{"compound": "Ga6CuIrBa2", "space_group": "R-3m", "method": "r2SCAN meta-GGA", "calculated band gap [eV]": 0.00}
{"compound": "GeH2I2", "space_group": "C2/m", "method": "HSE06 hybrid DFT", "calculated band gap [eV]": 2.77}
{"compound": "IrC3O3Cl", "space_group": "Pma2", "method": "rev-vdW-DF2", "calculated band gap [eV]": 1.00}
{"compound": "CuAuSr2", "space_group": "P2_1/m", "method": "HSEsol+SOC", "calculated band gap [eV]": 0.00}
{"compound": "monoclinic CaGe2O5", "system": "+2.4% equibiaxial strain in (100), other strain components zero", "method": "r2SCAN meta-GGA", "calculated band gap [eV]": 2.80}
{"compound": "C19H18O", "space_group": "Cc", "method": "r2SCAN+rVV10", "calculated band gap [eV]": 3.69}
{"compound": "Cu2PuBr6", "space_group": "P21/c", "method": "HSE06 hybrid DFT", "calculated band gap [eV]": 1.30}
{"compound": "WLaMgCaO6", "space_group": "Cm", "method": "r2SCAN meta-GGA", "calculated band gap [eV]": 0.00}
{"compound": "Cu2Si3", "space_group": "P-3m1", "method": "AM05", "calculated band gap [eV]": 0.00}
{"compound": "CeTb2N3", "space_group": "P-3m1", "method": "HSE06 hybrid DFT", "remark": "4f levels left out", "calculated band gap [eV]": 0.00}
{"compound": "Y3PSe2", "space_group": "Immm", "method": "HSE06 hybrid DFT", "calculated band gap [eV]": 0.00}
{"compound": "SnNaP", "space_group": "P3m1", "method": "r2SCAN+rVV10", "calculated band gap [eV]": 0.91, "observed": "SnNaP (P63mc): band gap = 0.95 eV (powder, diffuse reflectance)"}
{"compound": "Cd4SnSeTe4", "space_group": "R3m", "method": "r2SCAN50", "calculated band gap [eV]": 3.04}
{"compound": "36H-SiC", "method": "HSE06 hybrid DFT", "calculated band gap [eV]": 2.72, "observed": "SiC (phase not stated): band gap = 2.86 eV (298 K, one of two polymorphs)"}
{"compound": "Mn2Y2RaO7", "space_group": "I4/mmm", "method": "r2SCAN+U", "calculated band gap [eV]": 0.00}
{"compound": "Li14Mn2O9", "space_group": "P-3", "method": "HSE06 hybrid DFT", "calculated band gap [eV]": 3.95}
{"compound": "ordered Mg0.5Cd0.5S", "space_group": "I4_1/amd", "method": "r2SCAN meta-GGA", "calculated band gap [eV]": 1.39}
{"compound": "CoHfC2", "space_group": "P4/nmm", "method": "DFT-LDA", "calculated band gap [eV]": 0.00}
{"compound": "VCsOCl4", "space_group": "C2", "method": "HSE06 hybrid DFT", "calculated band gap [eV]": 2.54}
{"compound": "CrPO4", "space_group": "P-1", "method": "HSE06 hybrid DFT", "calculated band gap [eV]": 3.62}
{"compound": "LaTiS3", "space_group": "Pnma", "method": "HSE06 hybrid DFT", "calculated band gap [eV]": 1.25}
{"compound": "Sn3Se4TeS", "space_group": "Cm", "system": "lattice fixed to that of Pt3Se4TeS", "method": "HSE06 hybrid DFT", "calculated band gap [eV]": 0.00}
{"compound": "PbMg40Zn7N32", "space_group": "Cm", "system": "no spin", "method": "r2SCANh", "calculated band gap [eV]": 1.32}
{"compound": "Ni5Zr", "space_group": "Cmmm", "system": "+1.6% strain along [010], no Poisson relaxation", "method": "HSE06 hybrid DFT", "calculated band gap [eV]": 0.00, "observed": "unstrained Ni5Zr (AuBe5 type, F-43m): band gap = 0 eV (a metal, no gap)"}
{"compound": "AlWO4", "space_group": "C2/m", "system": "+3% shear, axes [100] and [010]", "method": "DFT (PBEsol)", "calculated band gap [eV]": 1.07}
{"compound": "V4Nb2O9", "space_group": "P3c1", "method": "HSE06 hybrid DFT", "calculated band gap [eV]": 1.01}
{"compound": "ordered WTe0.25S1.75", "space_group": "R3m", "method": "r2SCAN0", "calculated band gap [eV]": 2.35}
{"compound": "Pd3IrTi8", "space_group": "P4/mmm", "method": "r2SCAN meta-GGA", "calculated band gap [eV]": 0.00}
{"compound": "Cs2AgNbSe4", "space_group": "Fddd", "method": "HSE06 hybrid DFT", "calculated band gap [eV]": 2.67}
{"compound": "Ta3GdO9", "space_group": "C2/m", "method": "HSE06 hybrid DFT", "calculated band gap [eV]": 4.02}
{"compound": "Cu8Y6P8O3", "space_group": "C222", "method": "r2SCAN meta-GGA", "calculated band gap [eV]": 0.00}
{"compound": "MoTa2Se4Te2", "space_group": "P3m1", "system": "+4.5% (0001) biaxial strain", "method": "optB88-vdW", "calculated band gap [eV]": 0.00}